According to RPA+ on r2SCAN's orbitals, O vacancy diffusion in monoclinic hafnia (doubly positive) (remark: not checked against measurements) has a single-hop energy barrier at the third-shortest hop distance of 2.65 Å of 0.92 eV.
At the r2SCAN with spin–orbit coupling level, hole transport in KHTeOF₄ [P2₁] (remark: The holes are so heavy that they may hop rather than move in bands, which the calculation assumes) shows a Seebeck coefficient α for a doping density of 1e+18/cm³ at 600 K of 840 uV/K, a Seebeck coefficient α for a doping density of 1e+19/cm³ at 600 K of 642 uV/K, a Seebeck coefficient α for a doping density of 1e+20/cm³ at 600 K of 443 uV/K and a Seebeck coefficient α for a doping density of 1e+21/cm³ at 600 K of 241 uV/K.
At the r2SCAN level, a-Co₆₀Fe₂₉P₁₁ (remark: a learned potential made the glass) shows a harmonic phonon specific heat at 100 K of 0.245 kJ/(kg K), a harmonic phonon specific heat at 150 K of 0.330 kJ/(kg K), a harmonic phonon specific heat at 200 K of 0.375 kJ/(kg K), a harmonic phonon specific heat at 250 K of 0.400 kJ/(kg K), a harmonic phonon specific heat at 300 K of 0.415 kJ/(kg K) and a harmonic phonon specific heat at 400 K of 0.431 kJ/(kg K).
At the r2SCAN+rVV10 level, Cs₂LiMnS₄ [Fddd] shows a m*h,∥c of 6.6 m0, a hole effective mass along a of 8.6 m0 and a hole effective mass along the b axis of 14 m0.
According to r2SCAN, SrPa₂PuO₈ [I4̄m2] has a magnetization of 0.29 T.
According to HSE06, Na₄CeY₃S₈ [R3̄m] has a calculated E_gap of 2.8 eV.
According to PBEsol, MnB [Cmcm] (-0.8% biaxial strain in the (010) plane) has a cell parameter a of 2.889 Å, a unit cell dimension b of 7.569 Å, a lattice constant c of 2.912 Å, a density ρ of 6.857 g/cm^3, an average nearest-neighbor distance of 1.959 Å and a shortest Mn nearest-neighbour distance of 2.125 Å. In the lab, MnB (Cmcm) shows a = 3.01, b = 7.639, c = 2.942 Å (single crystal, single-crystal X-ray diffraction, on the paper's own axes). In the lab, unstrained MnB (Pnma) shows a density of 6.2 g/cm³ (288 K).
According to r2SCAN+rVV10 shifted to the HSE06 gap, Ba₂YGaS₅ [P1̄] has a refractive index n (λ → ∞) of 2.25, an electronic contribution to the dielectric constant of 5.05, a 589 nm refractive index of 2.34, a Δn (long-wavelength limit) of 0.047, a birefringence at a wavelength of 589 nm of 0.053 and a constringence of 18.
According to r2SCAN, In₁₄SnSb [Amm2] has a ρλ product along the least favorable axis of 16.5 ×10⁻¹⁶ Ω m².
According to r2SCAN+rVV10 shifted to the HSE06 gap, MgCdPo₂ [R3m] has a refractive index for 589 nm light polarised normal to the c axis of 3.08 and a n (E ∥ c, λ = 589 nm) of 3.07.
At the HSE06 level, nickel chromate (NiCrO₄) [P2/c] shows an atomic volume of 10 Å^3/atom. As measured, NiCrO4 (Cmcm) has a volume of 11.57 Å³/atom (diffraction).
At the r2SCAN level, Ra₂CmTaO₆ [Fm3̄m] shows an O 2p orbital occupancy per atom of 5.0 and a band center ε_2p − E_VBM of occupied O states of -2.83 eV.